| crystal | symmetry | case | method | remark | result | experiment |
|---|---|---|---|---|---|---|
| cubic Hf$_6$In$_2$S | Fm$\bar{3}$m | - | r2SCAN | - | average Bader charge of Hf 0.66 e; average Bader charge of In -1.00 e; average Bader charge of S -1.98 e | - |
| theta-CuAl$_2$ | I4/mcm | - | r2SCAN | - | axial thermal expansivity (1/a)(da/dT) at 300 K 13.3 ppm/K; axial thermal expansivity (1/b)(db/dT) at 300 K 13.3 ppm/K; axial thermal expansivity α$_c$ at 300 K 17.5 ppm/K | linear thermal expansion coefficient = 16.1 10⁻⁶/K |
| rhombohedral Ba$_3$Ni$_7$Al$_2$ | R$\bar{3}$m | - | r2SCAN | - | cell volume per atom 18.8 Å³ per atom | - |
| beta′-MgAg | - | - | r2SCAN | - | shear modulus 32.0 GPa; Young's modulus E 83.4 GPa; Poisson's ratio ν 0.30; mass density 6.09 g/cc; bulk modulus 70.8 GPa; universal anisotropy index A^U 2.5 | density = 6.111 g/cm³ (beta', single crystal, 77 K), bulk modulus = 66.2 GPa (single crystal, 250 K, adiabatic) |
| monoclinic Cu$_2$Al$_2$Se$_3$S | C2 | - | HSE06 | - | cell volume per atom 21.1 Å³ per atom | - |
| 2H-YCuO$_2$ | - | copper self-interstitial | HSE06 | further charges may be stable | (1+/0) level relative to the valence band maximum 2.81 eV; donor ionization energy (1+/0) 1.14 eV | - |
| Pb5SSe4 | R3m | - | PBEsol | - | m$_h$* (harmonic average over directions) 0.525 m0 | - |
| tetragonal YTiZr$_6$Cu$_4$ | I4mm | - | PBEsol | - | E$_{form}$ -0.09 eV atom⁻¹ | - |
| orthorhombic Cu$_3$AsS$_4$ | - | free carriers (electrons) | r2SCAN + spin-orbit coupling | The undoped crystal's own electrons and holes change the coefficient by 10 μV/K or more up to 10¹⁸ per cm³ at 300 K, up to 10¹⁹ at 600 K and up to 10²⁰ at 900 K, and the second set's often at heavier doping and lower temperature too. Those values hang on the gap, and on giving electrons and holes the same relaxation time. r2SCAN usually makes a gap too narrow. HSE06 gives these bands a gap of 0.94 eV | (PF/τ)_max (300 K) 10 ×10¹⁰ W/(m K² s); (PF/τ)_max (600 K) 25 ×10¹⁰ W/(m K² s); (PF/τ)_max (900 K) 32 ×10¹⁰ W/(m K² s) | - |
| orthorhombic Ca$_3$BiP | Pnma | - | r2SCAN shifted to the HSE06 gap + spin-orbit coupling | - | calculated energy difference ΔE (absorption onset minus band gap) 0.13 eV; direct optical absorption onset E$_{onset}$ at 10 μm⁻¹ 1.91 eV; α$_{direct}$ at λ = 589 nm 22 per μm; η$_{max}$ of an ideal 0.5 μm thick solar cell (direct transitions only) 29.7 % | - |
| rhombohedral TlErS$_2$(0001) on top of monoclinic Bi$_2$In$_4$S$_9$(101) | - | - | r2SCAN+rVV10 with HSE06 band edges | 4f levels left out | valence band discontinuity ΔE$_v$ (positive if higher in TlErS$_2$) 1.29 eV | - |
| SrAl2GeO6 | C2/c | at 600 K | r2SCAN | - | lattice heat conductivity 1.8 W/m-K; κ$_{lat}$ without phonon-isotope scattering 1.8 W/m-K; lattice thermal conductivity including grain-boundary scattering (100 nm grains) 1.7 W/m-K; phononic thermal diffusivity 0.68 mm²/s; isochoric heat capacity Cv 2.67 MJ/(m³ K); mode-heat-capacity-weighted average anharmonic linewidth as a percentage of frequency 6.1 | - |
| GaAlF6 | R-3 | (11-20) surface, ending in 2 F over F | r2SCAN | - | F surface-atom displacement along the outward normal, referenced to the slab center 0.33 Å | - |
| Ag2HfF8 | P-3m1 | - | r2SCAN | - | slope of E$_g$ versus pressure 0.2 meV/GPa; calculated volume deformation potential of the band gap a$_V$ -0.02 eV; calculated dE_g^dir/d ln V -0.01 eV; relative change in magnetic moment per unit volumetric strain, (dM/M)/(dV/V) 0.34; bulk modulus 77.6 GPa | - |
| tetragonal Ba$_2$Sc$_2$Si$_2$O | I4/mmm | - | r2SCAN+rVV10 | - | shear modulus 34.6 GPa; Young's modulus E 82.8 GPa; Poisson's ratio ν 0.19; mass density 4.27 g/cc; bulk modulus 40.8 GPa; universal anisotropy index A^U 1.7 | - |
| monoclinic Hf$_2$Ti$_3$Bi$_2$ | C2/m | - | r2SCAN | - | bandgap calculated with spin–orbit coupling (SOC) 0.00 eV | - |
| tetragonal Sr$_2$PtNi$_3$Ge$_4$ | P$\bar{4}$m2 | neutral strontium self-interstitial, 30-atom cell | r2SCAN+SOC | - | D(E) averaged from about 0.4 eV below to about 0.4 eV above E$_F$ 0.444 states/eV per atom | - |
| triclinic RbTiSe$_3$ | P$\bar{1}$ | - | HSE06 | - | calculated band-gap energy 1.41 eV | - |
| rhombohedral Na$_3$La$_3$ZrTe$_8$ | R$\bar{3}$m | - | r2SCAN+rVV10 | - | E$_{form}$ -1.49 eV atom⁻¹ | - |
| RhPTe | Pbca | - | r2SCAN | - | average Bader volume per Rh atom 16.5 Å3; average Bader volume per P atom 16.8 Å3; average Bader volume per Te atom 23.8 Å3 | - |
| beta-Si$_3$N$_4$ | P6$_3$/m | +3.38% shear strain between [0001] and [11-20] | r2SCAN | - | minimum optical phonon frequency ω$_{min}$ at the Γ point (imaginary modes negative) 185.2 cm-1 | - |
| orthorhombic La$_2$MnO$_2$Se$_2$ | Cmc2$_1$ | - | r2SCAN and HSE06 | signs depend on the cell's orientation | piezo constant e15 0.01 C m⁻²; piezo constant e24 0.06 C m⁻²; piezo constant e31 -0.20 C m⁻²; piezo constant e32 0.06 C m⁻²; piezo constant e33 -0.61 C m⁻² | - |
| orthorhombic Ru$_3$Al$_2$B$_2$ | Cmmm | - | r2SCAN | - | mean onsite force constant of the ruthenium atoms 223 N/m; mean onsite force constant of the aluminum atoms 167 N/m; mean onsite force constant of the boron atoms 182 N/m | - |
| monoclinic Rb$_2$Na$_3$InBr$_6$ | C2/m | - | r2SCAN+rVV10 | - | E$_{form}$ -1.65 eV atom⁻¹ | - |